Computed values

| Compound | Space group | Case | Theory | Remark | Result | experiment |
|---|---|---|---|---|---|---|
| SrCaMgSbP | Cmc2₁ | at 300 K | r²SCAN+rVV10 | - | 3rd-order/2nd-order force ratio in percent for thermal displacements with classical statistics 18; 100 × τ_4ph⁻¹/τ_total⁻¹ for heat-carrying modes 4; wave-like tunneling share of κ_L in percent 3 | - |
| Ti2MnSi2 | P4/mbm | - | DFT (r2SCAN) | - | ⟨q_Bader⟩(Ti) 1.28 e; ⟨q_Bader⟩(Mn) 0.09 e; ⟨q_Bader⟩(Si) -1.32 e | - |
| MnPd₆Au | P4/mmm | - | DFT (r2SCAN) | - | formation energy -0.22 eV atom⁻¹ | - |
| fluorite-type SnO₂ | Fm-3m | - | rev-vdW-DF2 | - | electronic DOS in a window of about ±0.4 eV centered on the Fermi energy 0.315 states/eV per atom; Voigt–Reuss–Hill shear modulus 48.24 GPa; Young's modulus E in the Hill approximation 132.4 GPa; C11 443.1 GPa; C12 38.40 GPa; C44 6.98 GPa | SnO2 (P42/mnm): shear modulus = 101.7 GPa, Young's modulus = 263 GPa (298 K) |
| SrPo(BO₃)₂ | R-3 | - | DFT (r2SCAN) | - | effective mass of holes in the a–b plane 3.1 m_e; m_h* (∥ c) 3.9 m_e | - |
| SrIr₂SiGe | I4mm | - | MACE-MPA-0 (machine-learned potential) | - | volume per atom 19.0 A^3/atom | - |
| ziesite (Cu₂V₂O₇) | - | - | DFT (r2SCAN) | - | dω_max/dP 4.4 cm-1/GPa; −d ln ω_max/d ln V 0.31; bulk modulus (K) 69 GPa | bulk modulus = 53.9 GPa (single crystal, single-crystal X-ray diffraction in helium) |
| Cu₂MgAlTe₄ | I-42m | - | r²SCAN+rVV10 | - | real relative permittivity (n² − k²) at 633 nm 5.0; optical dielectric constant (imaginary part, 633 nm) 0.86 | - |
| HfZr₂PdNi₃Sb₄ | Pm | on the lattice of HfZr2PdNi3As4 | DFT-PBEsol | - | calculated band gap E_g 0.00 eV | - |
| Zr6IrGe2 | P-62m | - | DFT (r2SCAN) | - | formation energy -0.73 eV atom⁻¹ | - |
| La4Sb3Te | I4/mmm | - | r²SCAN+rVV10 | - | intraband plasma frequency 3.05 eV; root mean square (RMS) electron velocity on the Fermi surface 6.61 ×10⁵ m/s; ρ·λ 35.1 ×10⁻¹⁶ Ω m²; min. plasma freq. 2.89 eV; maximum plasma frequency 3.12 eV; ρλ product along the best axis 33.5 ×10⁻¹⁶ Ω m² | - |
| Ga | Cmce | (001) surface, ending in Ga over Ga | DFT (r2SCAN) | - | surface energy 0.76 J/m² | Ga (Cmce): mean surface energy = 0.77 J/m² (293 K) |
| Ni₁₅Al₄Si | P4/mmm | - | DFT (r2SCAN) | metallic, and in good metals electrons carry most of the heat | K/μ 2.02; longitudinal wave velocity 6.68 km/s; transverse acoustic velocity 3.65 km/s; mean sound velocity v_m 4.07 km/s; Debye temperature (Θ_D) 547 K; minimum lattice thermal conductivity 1.6 W/(m K) | - |
| SiC | P63mc | - | DFT (r2SCAN) | - | mean LO phonon frequency ω_LO 121 meV | - |
| F-43m ZnTe(110) on C2/m SrBi2O4(100) | - | - | r²SCAN+rVV10 with HSE06 band edges | - | valence band lineup (ZnTe measured from SrBi₂O₄) 2.07 eV; conduction band lineup (ZnTe measured from SrBi₂O₄) 0.572 eV | - |
| TlMo₃Te₃ | P6₃/m | - | r²SCAN + SOC | The undoped crystal's own electrons and holes change the coefficient by 10 μV/K or more up to 10²⁰ per cm³ at 300 K, up to 10²⁰ at 600 K and up to 10²⁰ at 900 K, and the second set's often at heavier doping and lower temperature too. Those values, of which some even have their sign reversed, hang on the overlap, and on giving electrons and holes the same relaxation time. r2SCAN can close a real gap. HSE06 gives these bands no gap | intrinsic a-axis thermopower at 300 K -16 μV K⁻¹; intrinsic a-axis thermopower at 600 K -41 μV K⁻¹; intrinsic a-axis thermopower at 900 K -68 μV K⁻¹; undoped thermopower at 300 K with ∇T along c 27 μV K⁻¹; undoped thermopower at 600 K with ∇T along c 8 μV K⁻¹; undoped thermopower at 900 K with ∇T along c -1 μV K⁻¹ | - |